Calculated properties

We ran r2SCAN+U on TiVO₃ (space group #148) (gap: own, wavelength: 589, thickness: 500) and found that its computed absorption onset relative to the band gap is 0.20 eV, its n(589 nm) is 1.84 and its birefringence Δn at 589 nm is 1.291.

We ran r²SCAN on Pt₈Ga₂Sb (space group #12) and found that its mean Bader charge on platinum atoms is -0.37 e, its mean Bader charge on gallium atoms is 0.94 e and its mean Bader charge on antimony atoms is 1.05 e.

We ran r²SCAN on the (11-3) surface of Y3Rh2Sb3 (space group P21/m) and found that its electron work function is 3.8 eV.

When Mg4GeS5 (space group I4) is calculated with r²SCAN (remark: without LO-TO splitting), the highest optical phonon frequency at Γ is 294 cm^-1.

When BiCoO(AsO₄) (space group #2) is calculated with r2SCAN+rVV10, the mean atomic volume is 13 Å^3/atom.

When SrPtAs₂ (space group #14) is calculated with r²SCAN, the mean atomic volume is 25 Å^3/atom.

When Mn₂CoAl (space group #99) is calculated with r²SCAN, the orbital-resolved DOS at E_F for Mn 3d (eV⁻¹ per Mn atom) is 0.64, the orbital-resolved DOS at E_F for Co 3d (eV⁻¹ per Co atom) is 0.25 and the orbital-resolved DOS at E_F for Al 3p (eV⁻¹ per Al atom) is 0.16.

When La2Ni2Sb (space group P4/mbm) is calculated with r²SCAN, the magnitude of the Ni quadrupole coupling constant is 29.2 MHz, the highest-frequency Ni NQR line is 14.6 MHz, the EFG V_zz (Sb) is -19.6 ×10²¹ V/m², the electric field gradient asymmetry η at the antimony nucleus is 0.00, the magnitude of the Sb quadrupole coupling constant is 257 MHz and the highest-frequency Sb NQR line is 77.1 MHz.

We ran HSE on GaAlN₂ (space group #156) and found that its HSE06 bulk modulus is 206.1 GPa, its shear modulus (HSE06) is 123 GPa and its Young's modulus E from the HSE06 hybrid functional is 307 GPa.

We ran HSE06+D3(BJ) on SbNS2F6 (space group C2/m) (at 3 GPa) and found that its lowest q = 0 optical phonon frequency ν_opt (minus sign if imaginary) is 69.46 cm^-1.

We ran HSE06+D3 on C14H6Mn2O6 (space group P-1) (at 6 GPa) and found that its unit-cell edge length a is 6.111 Å, its unit-cell edge length b is 6.224 Å, its c-axis lattice parameter is 7.844 Å, its ρ_calc is 2.370 g/cm3, its ⟨d_NN⟩ is 1.178 Å and its smallest first-neighbour distance of hydrogen is 1.068 Å. Experiment gives C14H6Mn2O6 (P-1) a = 6.764, b = 6.99, c = 8.232 Å (single crystal, 150 K, single-crystal X-ray diffraction, on the paper's own axes).

When Ga5PAs2Sb2 (space group I-4m2) is calculated with GGA-PBEsol, the elastic stiffness constant C44 is 46.96 GPa, the Poisson's ratio (Voigt–Reuss–Hill average) is 0.249, the Vickers hardness predicted by an empirical model is 5.722 GPa, the polycrystalline longitudinal sound velocity is 4.638 km s⁻¹, the shear sound speed (polycrystalline) is 2.681 km s⁻¹ and the Debye temperature derived from elastic moduli is 305.7 K.

When Ga₆SnTe₁₀ (space group #5) is calculated with r2SCAN+rVV10 shifted to the HSE06 gap, the long-wavelength index of refraction is 3.16, the ion-clamped dielectric constant is 10.0, the n(589 nm) is 3.75, the birefringence Δn at long wavelengths is 0.087, the birefringence Δn at 589 nm is 0.212 and the lowest photon energy with direct absorption coefficient α_dir ≥ 1 μm⁻¹ is 1.54 eV.

When the Ba₄As₂O(001)/AlP(110) heterointerface is calculated with r2SCAN+rVV10 with HSE06 band edges, the valence band discontinuity ΔE_v (positive if higher in Ba₄As₂O) is 1.33 eV and the conduction band discontinuity ΔE_c (positive if higher in Ba₄As₂O) is 0.20 eV.

When the 155Gd nuclear gamma resonance (NGR) spectrum of GdNiP (space group #194) is calculated with r²SCAN, the ⟨δ⟩ relative to the SmPd₃ source is 0.51 mm/s.

We ran PET-OMat-S (machine-learned potential) on Nb₂V₃Ni (space group #166) and found that its lowest q = 0 optical phonon frequency ν_opt (minus sign if imaginary) is 132.6 cm^-1.